Computed values

Calculations on rhombohedral ordered Bi2Te1.5S1.5 (R3m, No. 160) with GW (G0W0@r2SCAN) yield a theoretical band gap of 0.77 eV. As measured, Bi2Te1.5S1.5 (alloy, R-3m) has a band gap of 0.2 eV (ARPES at 10-80 K).